PtAg<sub>6</sub>Au<sub>5</sub> (Immm, #71) / DFT-r2SCAN / R at λ = 450 nm 50 % / R at λ = 550 nm 66 % / R at λ = 633 nm 75 % / R at λ = 650 nm 76 %
BaCaSn<sub>4</sub> (F-43m, #216) / DFT-r2SCAN / imaginary dielectric function ε<sub>2</sub> (interband only) at 3 eV 11 / imaginary dielectric function ε<sub>2</sub> (interband only) at 5 eV 4.8
Mg<sub>3</sub>AgAu<sub>2</sub> (P-3m1, #164) / DFT-r2SCAN / formation energy per atom -0.49 eV/atom
YScO<sub>3</sub> (R-3, #148) / DFT-r2SCAN / convex hull distance ΔE<sub>hull</sub> 61 meV/atom / cohesive energy 7.14 eV/atom / mass density 4.63 g/cc; vs measured: YScO3 (perovskite, Pnma): density 4.931 g/cm³ (from unit-cell volume)
cubic Hf<sub>3</sub>N<sub>4</sub> (I-43d, #220), N monovacancy / r2SCAN with HSE06 band edges (remark: further charges may be stable) / ε(3+/2+) − E<sub>v</sub> 0.56 eV / E<sub>c</sub> − ε(3+/2+) 1.39 eV / ε(2+/1+) − E<sub>v</sub> 0.89 eV / E<sub>c</sub> − ε(2+/1+) 1.06 eV / ε(1+/0) − E<sub>v</sub> 1.94 eV / E<sub>c</sub> − ε(1+/0) 0.00 eV
α-quartz SiO2 (P3221), C on Si's site next to Zr on Si's site / DFT-r2SCAN (remark: C_Si–Zr_Si(-2) has rearranged away from the named sites; the host may rearrange around C_Si–Zr_Si(-2)) / ε(1-/2-) − E<sub>v</sub> 5.73 eV
MoRhPt<sub>4</sub> (C2/m, #12) / DFT-r2SCAN / ω<sub>p</sub> 4.54 eV / v<sub>F</sub>,rms 3.12 ×10⁵ m/s / ρ<sub>0</sub> × λ 8.16 ×10⁻¹⁶ Ω m² / ω<sub>p</sub>,min 4.13 eV / highest plasma frequency ω<sub>p</sub> in any direction 5.04 eV / ρλ product along the best axis 7.02 ×10⁻¹⁶ Ω m²
Cs<sub>2</sub>Al<sub>2</sub>O(PO<sub>4</sub>)<sub>2</sub> (P-1, #2) / DFT-r2SCAN / per-atom electron population of the occupied Cs(5p) states 5.9 / mean energy of the filled cesium 5p states measured from the valence band edge -5.85 eV / per-atom electron population of the occupied Al(3p) states 0.7 / mean energy of the filled aluminum 3p states measured from the valence band edge -4.11 eV / per-atom electron population of the occupied P(3p) states 1.1 / mean energy of the filled phosphorus 3p states measured from the valence band edge -5.01 eV
fluorite-type PtSn<sub>2</sub> / r2SCAN+rVV10 / average volume per atom 22.4 Å^3/atom; vs measured: volume 22.25 Å³/atom (diffraction)
alpha-MnTe / DFT-r2SCAN / per-atom electron population of the occupied Mn(3d) states 5.4 / mean energy of the filled manganese 3d states measured from the valence band edge -3.59 eV / per-atom electron population of the occupied Te(5s) states 1.9 / mean energy of the filled tellurium 5s states measured from the valence band edge -11.56 eV / per-atom electron population of the occupied Te(5p) states 4.9 / mean energy of the filled tellurium 5p states measured from the valence band edge -3.16 eV
K<sub>2</sub>Pb(SeO<sub>4</sub>)<sub>2</sub> (R-3m, #166) / r2SCAN+rVV10 / shear modulus of elasticity 25 GPa / Young's modulus 64 GPa
LaMg<sub>2</sub>CuAu<sub>4</sub> (R-3m, #166) / DFT-r2SCAN / imaginary dielectric function ε<sub>2</sub> (interband only) at 3 eV 11 / imaginary dielectric function ε<sub>2</sub> (interband only) at 5 eV 4.6
UTeF (P-6m2) / DFT-r2SCAN / formation energy per atom -2.45 eV/atom
Ag2GeTe2Se (Cmc21) / r2SCAN with spin–orbit coupling (remark: The undoped crystal's own electrons and holes change the coefficient by 10 μV/K or more up to 10¹⁸ per cm³ at 300 K, up to 10¹⁹ at 600 K and up to 10²⁰ at 900 K, and the second set's often at heavier doping and lower temperature too. Those values, of which some even have their sign reversed, hang on the gap, and on giving electrons and holes the same relaxation time. r2SCAN usually makes a gap too narrow. HSE06 gives these bands a gap of 0.53 eV) / Seebeck coefficient along a at zero doping and T = 300 K -164 μV K⁻¹ / Seebeck coefficient along a at zero doping and T = 600 K -100 μV K⁻¹ / Seebeck coefficient along a at zero doping and T = 900 K -61 μV K⁻¹ / undoped thermopower at 300 K with ∇T along b -222 μV K⁻¹ / undoped thermopower at 600 K with ∇T along b -114 μV K⁻¹ / undoped thermopower at 900 K with ∇T along b -64 μV K⁻¹
Rb<sub>2</sub>(NH<sub>3</sub>)<sub>2</sub>C<sub>2</sub> (C2/m, #12) / DFT-HSE06 / calculated E<sub>g</sub> 5.21 eV
SbSiTe3 (R-3, No. 148) / HSE06+D3 / calculated min. direct gap 0.71 eV / calculated electronic band gap E<sub>g</sub> with SOC included 0.42 eV / mass density 5.94 g/cc / energy above the lowest-energy combination of other phases -22 meV/atom; vs measured: band gap 0.6 eV (powder, optical absorption edge)
NbN (10-10) [P-6m2]/ScPt<sub>3</sub> (100) [Pm-3m] junction / r2SCAN+rVV10 / ideal work of separation 3.31 J/m2 / smallest cross-interface atomic separation 2.04 Å / interfacial contact potential 0.803 eV
Cs<sub>2</sub>Rb<sub>2</sub>CdP<sub>2</sub> (R-3m, #166) / DFT-HSE06 / calculated E<sub>g</sub> 1.32 eV
Rh<sub>2</sub>IrZn (P4/mmm, #123) / DFT-r2SCAN / R at λ = 450 nm 70 % / R at λ = 550 nm 73 % / R at λ = 633 nm 70 % / R at λ = 650 nm 69 %
Sr<sub>2</sub>Ca<sub>4</sub>OF<sub>10</sub> (R-3m, #166), ion: Mn2+ / r2SCAN+U, scaled to measurement / Mn²⁺ luminescence energy from r2SCAN+U 2.41 eV
Ba<sub>2</sub>Zn<sub>2</sub>Sb<sub>2</sub>O (P6<sub>3</sub>/mmc, #194) / HSE06 with spin–orbit coupling / Seebeck coefficient along a at zero doping and T = 900 K -93 μV K⁻¹
HgZn<sub>4</sub>Se<sub>2</sub>Te<sub>3</sub> (R3m, #160), under uniaxial strain of +1.2% in the [11-20] direction / PET-OMat-S+D3(BJ) (machine-learned potential) / wavenumber of the lowest-lying optical phonon at the Brillouin zone centre (negative if imaginary) 17.78 cm-1
MnTiO<sub>3</sub> (P-1, #2) / r2SCAN+U / effective electron mass in the a direction 1.9 m_e / electron effective mass along c 13 m_e / effective mass of electrons normal to the (010) plane 20 m_e
LaAs (Pm-3m, #221) / r2SCAN+rVV10 / imaginary dielectric function ε<sub>2</sub> (interband only) at 0.5 eV 16 / imaginary dielectric function ε<sub>2</sub> (interband only) at 0.75 eV 17 / imaginary dielectric function ε<sub>2</sub> (interband only) at 1 eV 12 / imaginary dielectric function ε<sub>2</sub> (interband only) at 1.25 eV 9.3 / imaginary dielectric function ε<sub>2</sub> (interband only) at 1.5 eV 6.2 / imaginary dielectric function ε<sub>2</sub> (interband only) at 2 eV 4.1